Computed values

Task: estimate the r2SCAN+rVV10 result for Pt4Se3Cl2 [C2/c].
Answer: ΔE_f -0.4 eV atom⁻¹

Task: estimate the DFT-r2SCAN result for the lithium copper niobium sulfide LiCuNb2S4 [R-3m].
Answer: ΔE_f -1.2 eV atom⁻¹

Q: What does DFT-r2SCAN give for NaRbSiO3 [Pna2_1]?
A: The ΔE_f is -2.5 eV atom⁻¹.

Task: estimate the DFT-HSE06 result for TlTe [I4/mcm].
Answer: ΔE_f -0.3 eV atom⁻¹

Q: What does DFT-HSE06 give for KF (potassium fluoride) [Fm-3m]?
A: The ΔE_f is -2.8 eV atom⁻¹.
When it is measured, the formation enthalpy is -567 kJ/mol (298.15 K, National Bureau of Standards evaluated thermochemical data).

Task: estimate the BLYP result for NbRu2Al [P4/mmm] (remark: doubtful: it includes the strain energy of another functional's geometry).
Answer: ΔE_f -0.5 eV atom⁻¹

Q: What does r2SCAN+rVV10 give for the strontium copper fluoride Sr5Cu2F12 [I4/mmm]?
A: The ΔE_f is -3.6 eV atom⁻¹.

Task: estimate the DFT-r2SCAN result for AgCs2SbF6 [Fm-3m].
Answer: ΔE_f -2.4 eV atom⁻¹

Task: estimate the r2SCAN+rVV10 result for Be2BO3Br [C2].
Answer: ΔE_f -2.5 eV atom⁻¹

Task: estimate the DFT-r2SCAN result for MnNiIn [P63/mmc].
Answer: ΔE_f -0.1 eV atom⁻¹

Task: estimate the DFT-PBEsol result for LaI [P63/mmc].
Answer: ΔE_f -1.3 eV atom⁻¹

Q: What does DFT (LDA) give for TiTa2NbC4 [I-4m2] (remark: doubtful: it includes the strain energy of another functional's geometry)?
A: The ΔE_f is -0.8 eV atom⁻¹.

Q: What does DFT (LDA) give for Ga4P3As [P-4m2] (remark: doubtful: it includes the strain energy of another functional's geometry)?
A: The ΔE_f is -0.4 eV atom⁻¹.

Q: What does PBE+SOC give for B2 RuTi?
A: The ΔE_f is -0.7 eV atom⁻¹.
Measurements on it find a formation enthalpy of -154 kJ/mol (calorimetry).

Q: What does r2SCAN+U give for Rb3CrO7C2 [Cmmm]?
A: The ΔE_f is -1.9 eV atom⁻¹.

Task: estimate the HSEsol result for Cs4Be2TeS3 [Pmc21].
Answer: ΔE_f -1.2 eV atom⁻¹

Q: What does DFT-r2SCAN give for the chromium rhenium ruthenium phosphide CrReRuP [I-4] (no spin)?
A: The ΔE_f is -0.2 eV atom⁻¹.

Task: estimate the r2SCAN+D4 result for SiNF [Pca2_1].
Answer: ΔE_f -2.2 eV atom⁻¹

Q: What does r2SCAN+rVV10 give for BrCl (bromine monochloride) [Cmcm]?
A: The ΔE_f is -0.1 eV atom⁻¹.

Task: estimate the DFT-r2SCAN result for Y2Os2Al [P4/mbm] (no spin).
Answer: ΔE_f -0.3 eV atom⁻¹

Task: estimate the DFT-PBEsol result for NbTaS2F4 [P4/mmm] (2 + 2 superlattice).
Answer: ΔE_f -2.0 eV atom⁻¹

Task: estimate the DFT-r2SCAN result for Rb2KAu7 intermetallic [P3m1].
Answer: ΔE_f -0.3 eV atom⁻¹

Task: estimate the r2SCAN+rVV10 result for MgBe2Cl6 [P-1].
Answer: ΔE_f -1.8 eV atom⁻¹

Task: estimate the DFT-r2SCAN result for the cesium germanide CsGe2 [P6_3/mmc].
Answer: ΔE_f -0.1 eV atom⁻¹